Computed values

[revPBE] alpha-zirconium monosilicide: average volume per atom = 18.0 A^3/atom; vs lab value: volume 17.41 Å³/atom (diffraction)
[r2SCAN+rVV10] Fm-3m Li2O(111) on Pnma SrZnO2(100), fit 2: work of separation = 1.21 J m⁻², minimum distance across the interface d_min = 1.85 angstrom, interface dipole potential step ΔV = -0.225 eV
[r²SCAN] Sc4AgZn3 (P4/mmm): Sc 3d orbital occupancy per atom = 2.1, barycentre of the filled part of the Sc 3d band referenced to the Fermi energy = -1.60 eV, Ag 4d orbital occupancy per atom = 9.7, barycentre of the filled part of the Ag 4d band referenced to the Fermi energy = -5.36 eV, Zn 3d orbital occupancy per atom = 9.9, barycentre of the filled part of the Zn 3d band referenced to the Fermi energy = -7.25 eV
[r²SCAN] Ag6ZnAl5 (C2/m): average volume per atom = 16.3 A^3/atom
[r2SCAN+rVV10] amorphous Al55Hf45 oxide (remark: a learned potential made the glass): minimum thermal conductivity κ_min at 300 K from the Cahill model = 1.1 W/(m K), high-temperature minimum thermal conductivity (Cahill model) = 1.3 W/(m K), P-wave velocity VP = 5.66 km/s, transverse sound speed cT = 3.05 km/s
[r2SCAN+rVV10] β-nickel diarsenide: enthalpy of formation = -0.30 eV/atom
[r2SCAN+U] YFeF5 (C2/c): energy above the hull (EAH) = 62 meV/atom, ρ_calc = 3.78 g/cc
[HSE06] Pb5Zr2Ti3O15 (Pmm2): average volume per atom = 13.8 A^3/atom
[PBEsol] Y2ZrN3 (P-3m1): B0 = 203 GPa
[HSE06] ScIn(AsO4)2 (I-4m2), (110) face, top layer 2 O, then ScAs, from the bulk band edges: surface ionization potential = 9.58 eV
[r²SCAN] Ba4GaSbO8 (Cmmm): single-axis rms displacement u_rms (Ba, 298 K) = 0.080 angstrom, single-axis rms displacement u_rms (Ga, 298 K) = 0.077 angstrom, single-axis rms displacement u_rms (Sb, 298 K) = 0.059 angstrom, single-axis rms displacement u_rms (O, 298 K) = 0.090 angstrom
[r2SCAN+rVV10] AuPSe (Pca2_1): ⟨V_Bader⟩(Au) = 22.1 Å³, ⟨V_Bader⟩(P) = 20.0 Å³, ⟨V_Bader⟩(Se) = 24.1 Å³
[r²SCAN] Cs2LiAg3F12 (R-3): ab-plane hole mass = 3.9 m_0, c-axis hole effective mass = 18 m_0
[PBEsol] MoSiSb (I4mm): average volume per atom = 16.7 A^3/atom
[r2SCAN+SOC] palladium sulfite (PdSO3) (P2_1/m), p-type carriers (remark: The undoped crystal's own electrons and holes change the coefficient by 10 μV/K or more up to 10¹⁹ per cm³ at 900 K, and the second set's often at heavier doping and lower temperature too. Those values hang on the gap, and on giving electrons and holes the same relaxation time. r2SCAN usually makes a gap too narrow. HSE06 gives these bands a gap of 2.38 eV): absolute Seebeck coefficient S(T = 600 K) at doping level N = 1e+18 cm⁻³ = 728 uV/K, absolute Seebeck coefficient S(T = 600 K) at doping level N = 1e+19 cm⁻³ = 530 uV/K, absolute Seebeck coefficient S(T = 600 K) at doping level N = 1e+20 cm⁻³ = 334 uV/K, absolute Seebeck coefficient S(T = 600 K) at doping level N = 1e+21 cm⁻³ = 155 uV/K
[r²SCAN] Ba2VN3 (Cmcm): zz component of the Ba electric-field-gradient tensor in its principal axis system = 9.79 ×10²¹ V/m², EFG asymmetry parameter η at the Ba site = 0.34, unsigned quadrupole coupling constant (QCC) of Ba = 55.8 MHz, position of the highest-frequency peak in the barium NQR spectrum = 28.5 MHz, zz component of the V electric-field-gradient tensor in its principal axis system = -5.02 ×10²¹ V/m², EFG asymmetry parameter η at the V site = 0.30
[r2SCAN+rVV10] monoclinic Te2O5(001) covered by cubic GaN(110): work of separation = 1.36 J m⁻², minimum distance across the interface d_min = 1.87 angstrom, interface dipole potential step ΔV = -0.40 eV
[r²SCAN] SrS2O7 (P-1): energy offset between the first and second valence bands = 0.00 eV
[HSE06] C8H7CuO2S (Pc): theoretical direct gap Eg^dir = 2.22 eV, theoretical E_gap with SO coupling = 2.22 eV
[r²SCAN] Ag2Au5Al2 (C2/m): product of resistivity and electron mean free path along the least favourable axis = 16.9 ×10⁻¹⁶ Ω m²
[r²SCAN] Ta2AuAl (Pmmm): zz component of the Ta electric-field-gradient tensor in its principal axis system = 13.9 ×10²¹ V/m², unsigned quadrupole coupling constant (QCC) of Ta = 1062 MHz, position of the highest-frequency peak in the tantalum NQR spectrum = 228 MHz, zz component of the Al electric-field-gradient tensor in its principal axis system = -2.53 ×10²¹ V/m², EFG asymmetry parameter η at the Al site = 0.21
[r2SCAN+D3(BJ)] C8H8BrNO2 (P2_1): lattice parameter a = 3.853 angstrom, cell parameter along the b axis = 9.103 angstrom, unit cell dimension c = 11.83 angstrom, ρ_calc = 1.859 g/cc, mean nearest-neighbor separation = 1.185 angstrom, conventional unit-cell parameter β = 97.63 deg; vs lab value: a = 3.985, b = 9.108, c = 12.141 Å (single crystal, 296 K, single-crystal X-ray diffraction, on the paper's own axes)
[r²SCAN] SrCaGaSi (Amm2): Sr-4d N(EF) per eV per Sr atom = 0.27, Ca-3d N(EF) per eV per Ca atom = 0.30, Ga-4s N(EF) per eV per Ga atom = 0.011, Ga-4p N(EF) per eV per Ga atom = 0.41, Si-3p N(EF) per eV per Si atom = 0.20
[r²SCAN] CeRuSn (C2/m), Mössbauer signal from 119Sn nuclei: Sn isomer shift relative to CaSnO3 or SnO2 = 1.80 mm/s, quadrupole splitting ΔEQ of Sn = 1.43 mm/s, zz component of the Sn electric-field-gradient tensor in its principal axis system = -15.4 ×10²¹ V/m², EFG asymmetry parameter η at the Sn site = 0.87
[r2SCAN+U] Ba2La4CuPtO10 (Cmmm): ⟨q_Bader⟩(Ba) = 1.56 e, ⟨q_Bader⟩(La) = 2.08 e, ⟨q_Bader⟩(Cu) = 1.01 e, ⟨q_Bader⟩(Pt) = 0.70 e, ⟨q_Bader⟩(O) = -1.31 e
[r2SCAN+U] Sr6CoRu2O12 (C2/m): electron density-of-states effective mass = 24 m_0, NC (300 K) = 2.9e+21 cm^-3, energy separation to the next conduction band of the same spin = 0.00 eV, hole eff. mass = 5.7 m_0, hole DOS effective mass = 9.3 m_0, valence-band effective DOS at 300 K = 7.1e+20 cm^-3
[r²SCAN] NiCu2Au4 (I4/mmm): product of resistivity and electron mean free path along the least favourable axis = 12.2 ×10⁻¹⁶ Ω m²
[r2SCAN+rVV10] HfGeO4 (I41/a): average volume per atom = 10.2 A^3/atom; vs lab value: volume 10.34 Å³/atom (diffraction)
[SevenNet-0 (machine-learned potential)] CdAl4Sb4S (R3m): lowest q = 0 optical phonon frequency ν_opt (minus sign if imaginary) = 29.52 cm^-1
[r2SCAN+rVV10] NaAuBr4·2H2O (Pnma): exfoliation energy per unit area = 22.7 meV Å⁻², exfoliation energy per atom = 62 meV/atom, monolayer ionization potential = 6.62 eV, electron affinity (EA) of a single layer = 5.07 eV
[r²SCAN] Sc3Au3Sb4 (I-43d): enthalpy of formation = -0.68 eV/atom
[r2SCAN with HSE06 band edges] La3Mo4O16F (P-1), Mo on the La site (MoLa), site 2i at 0.28 0.66 0.11, in the growth that favours it most: ΔEf(q = +3) with the Fermi energy at the VBM = -5.40 eV, ΔEf(q = +2) with the Fermi energy at the VBM = -3.03 eV, ΔEf(q = +1) with the Fermi energy at the VBM = -0.34 eV, ΔEf(q = 0) with the Fermi energy at the VBM = 2.81 eV, ΔEf(q = -1) with the Fermi energy at the VBM = 7.18 eV, ΔEf(q = -2) with the Fermi energy at the VBM = 11.77 eV